Simulation summary

## GaMgNiRu (F-43m), (110) slab, slab thickness = 4.2 Å
optB86b-vdW results
electron work function: 3.9 eV

## CuPd2Sr2 (Immm)
r2SCAN meta-GGA results
modulus of elasticity in shear: 25.6 GPa
Young's modulus E: 67.1 GPa
Poisson coefficient: 0.31
density ρ: 6.48 g/cm3
bulk modulus: 59.5 GPa
universal anisotropy factor AU: 0.64

## K2O7S2 (C2/c), (100) slab
r2SCAN meta-GGA results
surface energy γ: 0.2 J/m2

## F4KMn (P2_1/c)
r²SCAN+U results
root mean square displacement (RMSD) of K along the crystallographic a axis at 298 K: 0.139 Å
square root of the b-axis mean-square displacement of K at 298 K: 0.132 Å
rms vibrational amplitude of potassium in the c direction at 298 K: 0.131 Å
root mean square displacement (RMSD) of Mn along the crystallographic a axis at 298 K: 0.097 Å
square root of the b-axis mean-square displacement of Mn at 298 K: 0.089 Å
rms vibrational amplitude of manganese in the c direction at 298 K: 0.084 Å

## CdF6RbSb (P3)
r2SCAN meta-GGA results
enthalpy of formation: -2.6 eV per atom

## bismuthinite (Bi2S3) (Pnma)
DD-RSH-CAM results
theoretical bandgap energy: 2.1 eV
lab value: band gap 1.33 eV

## Cl6Fr2KLa (Fm-3m)
r²SCAN+rVV10 results
first-neighbor distance r(La–Cl): 2.76 Å
first-neighbor distance r(K–Cl): 2.93 Å
first-neighbor distance r(Fr–Cl): 4.03 Å

## Li2CoO2F (P-3m1), (10-14) surface, no spin
r²SCAN+U results
surface energy γ: 1.1 J/m2

## F6GeMn (Fm-3m)
r²SCAN+U results
theoretical bandgap energy: 3.9 eV

## AsCdGeP (I2_12_12_1)
HSE06 + spin-orbit coupling results
Seebeck coefficient along a at zero doping and T = 600 K: -589 uV/K
Seebeck coefficient along a at zero doping and T = 900 K: -389 uV/K
undoped b-axis Seebeck coefficient at 600 K: -626 uV/K
undoped b-axis Seebeck coefficient at 900 K: -408 uV/K
intrinsic c-axis thermopower at 600 K: -573 uV/K
intrinsic c-axis thermopower at 900 K: -395 uV/K

## Mg2ZnN2 (I4/mmm)
r2SCAN meta-GGA results
orientationally averaged coefficient of linear thermal expansion αL at 300 K from fully quasiharmonic r²SCAN calculations: 11.4 ppm/K
r²SCAN fraction of the positive part of CTE(300 K) compensated by modes with γi < 0: 0.00 %
lowest linear thermal expansion coefficient in any direction at 300 K (r2SCAN): 4.1 ppm/K
maximum coefficient of linear thermal expansion in any direction at 300 K (r2SCAN): 14.1 ppm/K

## Ba4Nb2O12Tc (R3m)
r²SCAN shifted to the HSE06 gap results
static refractive index n(0): 2.31
ion-clamped dielectric constant: 5.32
real part of the complex refractive index at 589 nm: 2.08
Δn(λ → ∞): 0.234
optical birefringence at 589 nm: 0.213
direct optical absorption onset E_onset at 1 μm⁻¹: 1.62 eV

## kremersite ((NH4)2FeCl5·H2O)
r²SCAN+U+rVV10 results
theoretical bandgap energy: 2.2 eV

## C2H4FNO (P-1)
r²SCAN+D3(BJ) results
unit-cell edge length b: 5.040 Å
density ρ: 1.680 g/cm3
average nearest-neighbor distance: 1.139 Å
lab value: a = 5.103, b = 5.343, c = 6.901 Å (X-ray diffraction, on the paper's own axes)

## Br6K2Th (P2_1/c)
r²SCAN+rVV10 results
enthalpy of formation: -2.0 eV per atom

## Au3Zn (R-3m)
PET-MAD-S 1.6 (machine-learned potential) results
K0: 111 GPa

## ordered Hf0.75Ti0.25O2 (P-1), Vac_Ti, optimal growth conditions for forming the defect
r²SCAN with HSE06 band edges results
remark: further charges may be stable
E_form (EF at midgap): 4.12 eV

## AgKO2S2Zn3 (Cm)
MN12-SX results
theoretical bandgap energy: 2.0 eV

## Zr3Ti2Ga3 (P63/mcm)
r2SCAN meta-GGA results
unscreened Drude ħω_p: 2.12 eV
minimum unscreened ħω_p over polarizations: 1.83 eV
lowest volume plasmon energy Ep: 16.29 eV
fraction of incident sunlight absorbed by an opaque specimen: 46 %
luminous transmittance of a 10 nm thick film: 23 %
energy width ΔE of the hyperbolic window: 0.00 eV

## Hf5Si3 on Si(110), with segregated Ge
r²SCAN with HSE06 band edges results
remark: this method failed its lab check
Ec − EF at the interface: 0.43 eV
EF − Ev at the interface: 0.69 eV

## Zr2CoGe2 (C2/m), (20-1) surface
r2SCAN meta-GGA results
surface energy γ: 1.6 J/m2

## CuGa3La (I4mm)
r2SCAN meta-GGA results
root-mean-square displacement of La along one axis at 298 K: 0.080 Å
root-mean-square displacement of Cu along one axis at 298 K: 0.093 Å
root-mean-square displacement of Ga along one axis at 298 K: 0.092 Å

## Hg4Cd2SeTe5 (Cm)
PET-MAD-S 1.6 (machine-learned potential) results
lowest zone-centre optic mode frequency (negative when imaginary): 16.88 cm-1

## InNTi2 (R-3m), (11-20) slab, slab thickness = 6.1 Å
HSE06 hybrid DFT results
remark: doubtful: it includes the strain energy of another functional's geometry
surface energy γ: 1.8 J/m2